Laboratory data

According to lab measurements, TaRu (Pm-3m, Z = 1, diffraction) has a cell volume V of 32 Å³.

According to lab measurements, KZrCuS3 (Cmcm, Z = 4, single crystal, 113 K, single-crystal X-ray diffraction) has a cell volume V of 506 Å³.

In the laboratory, C5H7O2N3S (P21/c, 72 atoms per cell, 293 K, diffraction) shows a cell volume V of 776 Å³.

In the laboratory, KHoS2 (α-NaFeO2 type, R-3m, hexagonal axes, 12 atoms per cell) shows a cell volume V of 303 Å³.

According to lab measurements, SiO2 (quartz, P3121, 9 atoms per cell) has a cell volume V of 112 Å³.

According to lab measurements, AlCrCo2 (Fm-3m, 16 atoms per cell) has a cell volume V of 188 Å³.

In the laboratory, C5H13O4N3S (P-1, Z = 2, 293 K, diffraction) shows a cell volume V of 500 Å³.

According to lab measurements, BaCoO3 (P-6m2, 10 atoms per cell, diffraction) has a cell volume V of 131 Å³.

In the laboratory, YMnNi4 (F-43m, Z = 4, polycrystal, Debye-Scherrer X-ray diffraction) shows a cell volume V of 339 Å³.

In the laboratory, CuGa2O4 (spinel, Fd-3m, Z = 8) shows a cell volume V of 574 Å³.

In the laboratory, LiYF4 (I41/a, Z = 4, single crystal) shows a cell volume V of 287 Å³.

In the laboratory, Hg3AsBrO4 (P213, Z = 4, diffraction) shows a cell volume V of 606 Å³.

In the laboratory, BiOF (PbFCl type, P4/nmm, 6 atoms per cell) shows a cell volume V of 87 Å³.

In the laboratory, RbAu5 (P6/mmm, 6 atoms per cell, diffraction) shows a cell volume V of 128 Å³.

According to lab measurements, KAlSiO4 (kalsilite, P63, Z = 2, natural mineral, 2.1% Na2O, 1.6% Fe2O3) has a cell volume V of 198 Å³.

In the laboratory, SmCo2Ge2 (I4/mmm, 10 atoms per cell, powder X-ray diffraction) shows a cell volume V of 163 Å³.

In the laboratory, C6H3NClF5 (P-1, Z = 2, 173 K, diffraction) shows a cell volume V of 409 Å³.

According to lab measurements, SiC (15R, R3m, Z = 15, hexagonal axes) has a cell volume V of 308 Å³.

In the laboratory, Sr3Ti2O7 (Ruddlesden-Popper n=2, I4/mmm, Z = 2) shows a cell volume V of 309 Å³.

In the laboratory, Ba4Ge3S9Cl2 (hexagonal, P63, 36 atoms per cell) shows a cell volume V of 1010 Å³.

In the laboratory, Y2CdSe4 (Fd-3m, 56 atoms per cell, experimental value from ICSD) shows a cell volume V of 1580 Å³.